Crystal, Space group, System, measured, Method, Atomic volume [Å³ per atom]
ThUCl8, I-4, -, -, r2SCAN+U, 27
YbZnSi, P63/mmc, -, -, hybrid DFT (HSE06), 21
LuRh2B2, Fddd, -, -, DFT (r2SCAN), 14
manganese(II) chromate, P21/c, -, "MnCrO4 (Cmcm): volume 12.84 Å³/atom (298 K, diffraction)", r2SCAN+rVV10, 9
Sr2As2O2Se3, C2, -, -, DFT (r2SCAN), 23
LiMn3Fe3P4, P-6m2, -, -, DFT (PBE), 12
luzonite-type Ga0.75Al0.25As, -, +1.2% biaxial strain parallel to (001), -, PET-OMAD-S (machine-learned potential), 23
sodium magnesium orthophosphate, I-4, -, NaMgPO4 (P212121): volume 10.93 Å³/atom (diffraction), r2SCAN+rVV10, 14
YAl3O6, C2/m, -, -, DFT (r2SCAN), 11
wurtzite zinc monoxide, P63mc, +1.2% biaxial strain parallel to (0001), "unstrained ZnO (P63mc): volume 11.90 Å³/atom (293 K, diffraction)", WC, 12
Li5SiN3, Imm2, -, -, DFT (r2SCAN), 8
Pd3H2, P-3m1, -, -, DFT (PBEsol), 10